* Tl2SeS (Fmmm, orthorhombic), (100) facet: r2SCAN+rVV10 surface ionisation energy 4.52 eV
* Hf2CuZn3 (Pmm2): r²SCAN modulus of rigidity 68.4 GPa, Young's modulus E 174 GPa, Poisson's ratio 0.27, mass density 10.6 g/cm³, bulk modulus under hydrostatic loading 125 GPa, universal anisotropy index (5G_V/GR + KV/KR − 6) 0.35
* In4SnS8 (R3m, rhombohedral): r²SCAN occupation n_3p per S atom 4.6, normalized first moment of the occupied S 3p projected density of states about the VBM -2.00 eV
* CeTi4S8 (R-3m, rhombohedral): r²SCAN magnetization M 0.00 μ_B/atom
* B2NP (I-42d): HSE calculated VBM–CBM gap 3.43 eV
* Zn5In2S8 (I-4m2): r²SCAN rms vibrational amplitude of zinc along a single axis at T = 0 K 0.049 angstrom, rms vibrational amplitude of indium along a single axis at T = 0 K 0.041 angstrom, rms vibrational amplitude of sulfur along a single axis at T = 0 K 0.051 angstrom
* ScHfAs2 (I4_1/amd, tetragonal): r²SCAN shortest Hf–As distance 2.71 angstrom, shortest Sc–As distance 2.71 angstrom
* MgSc2ZrO (P4/mmm, tetragonal), neutral Sc-site vacancy (V_Sc), 40-site supercell: HISS mean density of states in a window of roughly ±0.4 eV centred on EF 0.483 states/eV per atom
* RbCeSi2O6 (C2/c, monoclinic): HSE maximum magnitude of the atomic-sphere moment μ(Ce) 0.93 μ_B
* Ba2SrO3 (Fddd, orthorhombic), (103) facet, Ba2SrO3 termination above Ba2SrO3, from the bulk band edges: r²SCAN surface electron affinity 0.78 eV
* YbCoGa5 (P4/mmm, tetragonal): r²SCAN density of states at the Fermi energy 0.39 per eV per atom
* HfCl4 (P2/c): r2SCAN+rVV10 distance to the convex hull 0.0 meV/atom, cohesive energy (E_coh) 4.56 eV per atom, mass density 3.97 g/cm³, ΔHf (incl. SOC) -2.166 eV per atom; vs experiment: cohesive energy 4.33 eV per atom (heats of formation), density 3.9 g/cm³, formation enthalpy -991.9 kJ/mol (298 K)
* Fe2WO6 (Pbcn, orthorhombic), evaluated at temperature T = 300 K: r2SCAN+U lattice thermal conductivity 4.9 W/m·K, kL (no isotope scattering) 4.9 W/m·K, phonon thermal conductivity for a grain size of 100 nm 3.4 W/m·K, thermal diffusivity due to phonons 1.7 mm²/s, constant-volume heat capacity 2.94 MJ/(m³ K), heat-capacity-weighted anharmonic phonon linewidth as a percentage of frequency 2.6
* Nb2Rh9Zn (P4/mmm, tetragonal): r²SCAN unscreened Drude ħω_p 5.02 eV, minimum unscreened plasma energy over polarizations 4.10 eV, lowest-energy plasmon 9.96 eV, −ε′/ε″ (633 nm) 0.06, opaque-surface solar absorptance α_sol 32 %, T_vis of a 10 nm film 11 %
* AgZn2AlTe4 (I-42m), Al vacancy: r2SCAN+rVV10 with HSE06 band edges (remark: further charges may be stable) number of unpaired electrons (q = 0) 1, number of unpaired electrons (q = -1) 2, number of unpaired electrons (q = -2) 1, number of unpaired electrons (q = -3) 0.00
* CuCrSnS4 (Imma), at 300 K: r²SCAN third- to second-order force ratio F3/F2 in percent at classical thermal displacements 17, percent 4-phonon contribution to τ⁻¹ of heat-carrying phonons 8, 100 × κC/(κP + κC) 2
* SrZrF6 (Cmme, orthorhombic), (201) facet, 2 F termination above 2 F and 2 F, from the bulk band edges: HSE surface ionisation energy 10.46 eV
* CaP3 (P-1, triclinic), electron carriers: r2SCAN with spin–orbit coupling (remark: The undoped crystal's own electrons and holes change the coefficient by 10 μV/K or more up to 10¹⁹ per cm³ at 300 K, up to 10¹⁹ at 600 K and up to 10²⁰ at 900 K, and the second set's often at heavier doping and lower temperature too. Those values hang on the gap, and on giving electrons and holes the same relaxation time. r2SCAN usually makes a gap too narrow. HSE06 gives these bands a gap of 0.33 eV) (PF/τ)_max (900 K, abs(S) ≥ 100 μV/K) 11 ×10¹⁰ W/(m K² s)
* PbSnO3–CaSnO3 heterointerface, pseudomorphic on SrSnO3(001): a dielectric-dependent hybrid with spin–orbit coupling (remark: this method failed a lab check: barrier for electrons) CBO (CaSnO3 relative to PbSnO3) 0.224 eV
* CaZn2Ti8O19 (P1): r²SCAN r2SCAN Eg w/o SOC 3.05 eV
* MnFe2CoNi6 (P21/m): PET-OMat-S (machine-learned potential) average volume per atom 11.2 Å^3/atom
* GaAlP2 (R3m), Al 2p core level, reference: aluminium, in space group 225: r²SCAN binding energy below the valence band edge 72.52 eV, XPS chemical shift -0.18 eV, initial-state core-level shift -0.97 eV, final-state relaxation component of ΔBE 0.79 eV
* C32H28N10O4S2 (P-1, triclinic): r2SCAN+rVV10 EFG Vzz (S) 6.08 ×10²¹ V/m², quadrupole asymmetry parameter for sulfur 0.26, absolute value of the nuclear quadrupole coupling constant of sulfur 10.2 MHz, frequency of the uppermost S NQR line 5.16 MHz
* ScAl3C3 (P6_3/mmc, hexagonal), (0001) facet, half a layer of Sc termination above C: r²SCAN calculated surface gap 0.00 eV
* zinc-blende SiC, B–B defect pair (B_Si–B_Si): HSE μ_spin(q = 0) 0 μ_B, μ_spin(q = -1) 1 μ_B, μ_spin(q = -2) 0 μ_B
* Cu9Ga2Ge (P4/mmm, tetragonal): r²SCAN orbital-resolved DOS at EF for Cu 3d (eV⁻¹ per Cu atom) 0.10, orbital-resolved DOS at EF for Ga 4s (eV⁻¹ per Ga atom) 0.092, orbital-resolved DOS at EF for Ga 4p (eV⁻¹ per Ga atom) 0.45, orbital-resolved DOS at EF for Ge 4s (eV⁻¹ per Ge atom) 0.091, orbital-resolved DOS at EF for Ge 4p (eV⁻¹ per Ge atom) 0.49
* Lu(OH)2Cl (Pnma): r2SCAN+rVV10 single-crystal elastic constant C11 98.3 GPa, single-crystal elastic constant C12 41.8 GPa, single-crystal elastic constant C13 21.7 GPa, single-crystal elastic constant C22 166 GPa, single-crystal elastic constant C23 55.9 GPa, single-crystal elastic constant C33 116 GPa
* Rb2PoI6 (I4/m, tetragonal): r2SCAN shifted to the HSE06 gap with spin–orbit coupling calculated offset of the absorption onset above the band gap 0.14 eV, E_onset (direct absorption, α = 10/μm) 1.91 eV, optical absorption coefficient for vertical transitions at a wavelength of 589 nm 36 per μm, limiting efficiency of a 0.5-micrometre-thick solar cell based on the direct absorption spectrum 25.5 %
* Ba3SrSc2Ta2O12 (P42/mcm): an optimally tuned hybrid (PBE-based) tuned amount of Fock exchange in the short range 24.3 %, ⟨r²⟩ − ⟨r⟩² of the Wannier function used for tuning 1.48 Å²
* Cmc21 Rb2S3(010) on P63mc GaN(11-20): r2SCAN+rVV10 separation work 0.73 J/m2, shortest interatomic distance across the interface 2.47 angstrom, interfacial dipole energy -2.83 eV
* SrInAlGe2 (P3m1, trigonal): PET-OMAD-S (machine-learned potential) bulk modulus B0 50 GPa
* C8H4N2 (P21/c), at 0.5 GPa: PET-OMat-S+D3(BJ) (machine-learned potential) average volume per atom 10.6 Å^3/atom; vs experiment: C8H4N2 (P21/c) at ambient pressure: volume 11.77 Å³/atom (293 K, diffraction)